Simulation summary

Task: estimate the DFT-r2SCAN result for LaBi2O4Br (P4/mmm, tetragonal).
Answer: density 7.83 g/cm³, energy relative to competing phases -53 meV/atom and E_coh 4.75 eV per atom

Task: estimate the DFT-PBE result for the beta-nickel diarsenide(101) surface (no spin).
Answer: WF 4.9 eV

Task: estimate the DFT-r2SCAN result for Ba2CrMoO6 (P6_3mc, hexagonal).
Answer: net spin moment 0.2 μ_B/atom

Q: What does PW91 give for disodium telluride (Fm-3m, cubic) (at 4.5 GPa)?
A: The V/N is 28 Å³/atom.
Experiment gives Na2Te (Fm-3m) at ambient pressure a volume of 32.42 Å³/atom (diffraction).

Task: estimate the r2SCAN+D4 result for YBr3 (Fddd).
Answer: density 3.81 g/cm³
When YBr3 (FeCl3 type, R-3) is measured, the density is 3.95 g/cm³.

Q: What does AM05 give for α-aluminium (+1.6% biaxial strain in the (111) plane)?
A: The V/N is 16 Å³/atom.
As measured, unstrained Al (Fm-3m) has a volume of 16.60 Å³/atom (diffraction).

Q: What does r2SCAN+rVV10 give for K4CuCl3 (Pm-3m, cubic)?
A: The m_h* along the heaviest direction is 3.06 m₀, the splitting between the top two valence bands at the VBM is 0.25 eV, the minimum energy separation to the next conduction band for states near the CBM is 0.57 eV and the smallest separation ΔE_min to the next band for near-edge hole states is 0.15 eV.

Q: What does WC give for TiGa2 (P6/mmm, hexagonal)?
A: The DOS within ~0.2 eV of E_F is 0.933 states/eV per atom, the average v_F is 2.615 10⁵ m/s and the maximum spin magnetic moment on a single atom is 0.000 μB.

Task: estimate the r2SCAN+D4 result for trigonal tellurium (P3_121, trigonal).
Answer: V/N 32 Å³/atom
In experiments on it, the volume is 34.00 Å³/atom (diffraction).

Task: estimate the DFT-PBE result for cubic SrF2 (Fm-3m) (at 20 GPa).
Answer: conduction-band effective mass 0.51 m₀

Q: What does DFT-r2SCAN give for Be6Nb2VN9 (Cm, monoclinic)?
A: The E_form is -1.1 eV per atom.

Q: What does RPBE+D3 give for beryllium telluride (F-43m, cubic) (-1% uniaxial strain along [111])?
A: The conduction-band effective mass is 0.29 m₀.